{"formula": "amorphous HfAlZrYOx (Hf:Al:Zr:Y = 60:15:13:12)", "xc": "r2SCAN+rVV10", "remark": "a learned potential made the glass", "density [g/cm³]": 7.732, "Young's modulus [GPa]": 144.124, "mean coordination of the cations": 6.171, "mean bond length [Å]": 2.110, "formation energy [eV/atom]": -3.672}
{"formula": "Bi3 Te4", "sg": "C2/m", "xc": "r2SCAN+rVV10", "mean interband ε2 from 800 to 2500 nm": 12}
{"formula": "Heusler-type Mn3Si", "xc": "r²SCAN", "energy of the cheapest swap of two unlike atoms [eV]": 1.42}
{"formula": "Ga4 N4 O1 Zn1", "sg": "R3m", "case": "temperature: 300, grain: 20", "xc": "r²SCAN", "lattice thermal conductivity along c at 300 K by the Boltzmann equation in r2SCAN [W/(m K)]": 46.76}
{"formula": "P-421m BaSe3(001) on Fm-3m CaO(100)", "xc": "r2SCAN+rVV10", "work of separation [J/m²]": 0.32, "shortest distance across [Å]": 3.07, "interface dipole [eV]": 0.62}
{"formula": "(110) Bi1 La3 Se3 surface", "sg": "Pm-3m", "xc": "r2SCAN+rVV10", "surface energy [J/m²]": 0.52}
{"formula": "PrTa3O9", "sg": "P21/m", "xc": "r²SCAN", "volume [Å³ per atom]": 13.0, "expt.": "volume 12.88 Å³/atom (diffraction)"}
{"formula": "Mg9 N2 Sc1", "sg": "R3m", "xc": "PBEsol", "formation energy [eV per atom]": -0.48}
{"formula": "Ca2 P2 Zn1", "sg": "Cmc21", "xc": "HSE06 + SOC", "undoped Seebeck coefficient with scattering by density of states (900 K) [μV/K]": -699}
{"formula": "CuPd2O3", "sg": "Cccm", "xc": "r2SCAN+rVV10", "density [g/cm³]": 7.65, "energy above competing phases [meV/atom]": 0, "cohesive energy [eV/atom]": 4.28}
{"formula": "Ag1 F6 Ta1", "sg": "R-3", "case": "electron transport", "xc": "HSE06 + SOC", "remark": "The electrons are so heavy that they may hop rather than move in bands, which the calculation assumes", "highest power factor over relaxation time (300 K) [×10¹⁰ W/(m K² s)]": 10, "highest power factor over relaxation time (600 K) [×10¹⁰ W/(m K² s)]": 9.6, "highest power factor over relaxation time (900 K) [×10¹⁰ W/(m K² s)]": 7.5}
{"formula": "As2 Cd1", "sg": "I4122", "case": "carriers: holes", "xc": "a model fitted to full electron-phonon transport (PBEsol, on bands fitted to HSE06's, with spin-orbit coupling)", "best power factor with holes, as a mean over directions, by a model fitted to full matrix elements [μW/(cm K²)]": 15}
{"formula": "Cu1 Na1 Te1", "sg": "P63/mmc", "xc": "DD-r2SCANH with spin-orbit coupling", "calculated band gap [eV]": 1.72}
{"formula": "half-Heusler HfRhBi", "xc": "r²SCAN", "mean phonon frequency (Hf) [cm-1]": 120, "mean phonon frequency (Rh) [cm-1]": 165, "mean phonon frequency (Bi) [cm-1]": 114}
{"formula": "Ge1 Rh4 Sc3", "sg": "P4/mmm", "xc": "r²SCAN", "plasma frequency [eV]": 3.57, "rms Fermi velocity [×10⁵ m/s]": 4.37, "resistivity times mean free path [×10⁻¹⁶ Ω m²]": 18.1, "lowest plasma frequency [eV]": 3.43, "highest plasma frequency [eV]": 3.64, "resistivity times mean free path along best axis [×10⁻¹⁶ Ω m²]": 17.2}
{"formula": "Ag2 Cl1 Cs1 I2", "sg": "Cmcm", "xc": "r2SCAN+rVV10", "field gradient Vzz (I) [×10²¹ V/m²]": 30.9, "field gradient's asymmetry (I)": 0.69, "quadrupole coupling size (I) [MHz]": 514, "highest NQR line (I) [MHz]": 143, "field gradient Vzz (Cl) [×10²¹ V/m²]": 3.83, "field gradient's asymmetry (Cl)": 0.42}
{"formula": "Ce1 Cs3 Se8 Y3", "sg": "R-3m", "xc": "r2SCAN+rVV10", "field gradient Vzz (Cs) [×10²¹ V/m²]": -12.8, "field gradient's asymmetry (Cs)": 0.51, "quadrupole coupling size (Cs) [MHz]": 1.06, "highest NQR line (Cs) [MHz]": 0.222, "field gradient Vzz (Ce) [×10²¹ V/m²]": 5.36, "field gradient's asymmetry (Ce)": 0.00}
{"formula": "Hf1 In5 Sc4", "sg": "P4/mmm", "xc": "r²SCAN", "unscreened plasma energy of free electrons [eV]": 3.62, "least unscreened plasma energy over polarisations [eV]": 2.32, "lowest plasmon [eV]": 13.38, "sunlight absorbed by an opaque piece [%]": 47, "daylight through a 10 nm film [%]": 26, "width of hyperbolic range [eV]": 0.00}
{"formula": "Ag2 Au1 Mg3", "sg": "P4/mmm", "xc": "M06-SX", "density of states within about 0.2 eV of the Fermi level [states/eV per atom]": 0.210}
{"formula": "B1 Cl1 O7 Tm4", "sg": "P21/c", "case": "F replacing O, 4e site (0.08, 0.62, 0.59)", "xc": "HSE06", "remark": "4f levels left out", "transition level above valence band (+1/0) [eV]": 5.61, "transition level below conduction band (+1/0) [eV]": 0.92, "transition level above valence band (0/-1) [eV]": 5.74, "transition level below conduction band (0/-1) [eV]": 0.79}
{"formula": "O3 Ru1 Y1", "sg": "Pnma", "xc": "GW (G₀W₀@r2SCAN)", "quasiparticle weight at valence top": 0.67, "quasiparticle weight at conduction bottom": 0.67}
{"formula": "O6 Sc2 V1 Zn1", "sg": "P1", "case": "neutral O vacancy (site 5 of 6), 30-site supercell, all Δμ = 0 relative to the elemental phases", "xc": "r2SCAN+D3(BJ)", "remark": "doubtful: it includes the strain energy of another functional's geometry", "formation energy [eV]": 5.35}
{"formula": "(010) C3 Si1 Ta3 Ti1 surface", "sg": "Cm", "case": "7.6 Å slab", "xc": "WC", "remark": "doubtful: it includes the strain energy of another functional's geometry", "surface energy [J/m²]": 3.46}
{"formula": "Co9 Mn1 Ta2", "sg": "P4/mmm", "xc": "r²SCAN", "mean Bader charge (Ta) [e]": 1.24, "mean Bader charge (Mn) [e]": 0.51, "mean Bader charge (Co) [e]": -0.33}